First-principles data

tetragonal LaCuOSe(100) with a SiO2(100) [I-42d] overlayer
functional: r2SCAN+rVV10
shortest distance across: 1.64 Å

Sc2RhGe3 [Cm]
functional: DFT-r2SCAN
field gradient Vzz (Rh): -3.43 ×10²¹ V/m²
field gradient's asymmetry (Rh): 0.26

TaNbCo4 [F-43m]
functional: DFT-r2SCAN
permittivity at 633 nm (ε1): -2.2
permittivity at 633 nm (ε2): 27

BiMnVO5 [P-1]
functional: DFT-HSE06
calculated band gap: 3.08 eV
measured: band gap = 1.8 eV (powder, diffuse reflectance)

BaSr5In2Ga2Sn4 [C2]
functional: DFT-r2SCAN
density: 5.047 g/cm³
mean distance to the nearest neighbour: 3.015 Å
lattice constant a: 6.790 Å
lattice constant b: 20.34 Å
lattice constant c: 6.789 Å
β of the conventional cell: 95.07 °

Ca2MgBi2 [Cmc2_1], valence-band holes
functional: r2SCAN+SOC
remark: The undoped crystal's own electrons and holes change the coefficient by 10 μV/K or more up to 10¹⁸ per cm³ at 300 K, up to 10¹⁹ at 600 K and up to 10¹⁹ at 900 K, and the second set's often at heavier doping and lower temperature too. Those values, of which some even have their sign reversed, hang on the gap, and on giving electrons and holes the same relaxation time. r2SCAN usually makes a gap too narrow. HSE06 gives these bands a gap of 0.20 eV
highest power factor over relaxation time (with a coefficient of at least 100 microvolt per K, 300 K): 1.8 ×10¹⁰ W/(m K² s)
highest power factor over relaxation time (with a coefficient of at least 100 microvolt per K, 600 K): 6.0 ×10¹⁰ W/(m K² s)
highest power factor over relaxation time (with a coefficient of at least 100 microvolt per K, 900 K): 14 ×10¹⁰ W/(m K² s)

CrRh [Pmma], +1.8% shear strain between [010] and [001]
functional: WC
density of states within about 0.2 eV of the Fermi level: 1.017 states/eV per atom
mean Fermi velocity: 3.444 10⁵ m/s

TiPtZn [P6_3/mmc]
functional: DFT-r2SCAN
quadrupole coupling size (Zn): 13.0 MHz
highest NQR line (Zn): 3.91 MHz

Pd9Pt2Bi [P4/mmm]
functional: DFT-r2SCAN
electrons per atom (filled shells, Bi 6p): 2.9
band centre from the Fermi level (filled shells, Bi 6p): -4.61 eV

Pd2AgSb [Fm-3m]
functional: MACE-MPA-0 (machine-learned potential)
lowest optical phonon at the zone centre (negative if imaginary): 91.83 cm⁻¹

KNaYScTe4 [P2/m]
functional: DFT-PBEsol
bulk modulus: 32 GPa

Li6NBr3 [Ibca], vacant Br site (VBr), site 8d at 0.25 0.23 0
functional: DD-RSH-CAM
transition level above valence band (+1/0): 3.37 eV
transition level below conduction band (+1/0): 1.57 eV
transition level above valence band (0/-1): 4.02 eV
transition level below conduction band (0/-1): 0.92 eV

Ta2NbRu [P4/mmm]
functional: DFT-r2SCAN
volume: 16.6 Å³ per atom

LiSm3SiSe3S4 [P6_3]
functional: DFT-HSE06
remark: 4f levels left out
calculated least direct gap: 2.43 eV

Rb3TaTe2Se2 [Fmm2]
functional: r2SCAN+rVV10
field gradient Vzz (Ta): -4.00 ×10²¹ V/m²
field gradient's asymmetry (Ta): 0.28
quadrupole coupling size (Ta): 307 MHz
highest NQR line (Ta): 65.2 MHz
field gradient Vzz (Te): -7.64 ×10²¹ V/m²
field gradient's asymmetry (Te): 0.89

Cs2NpI5Br [I4mm]
functional: r2SCAN+U
quadrupole coupling size (Br): 56.8 MHz
highest NQR line (Br): 28.4 MHz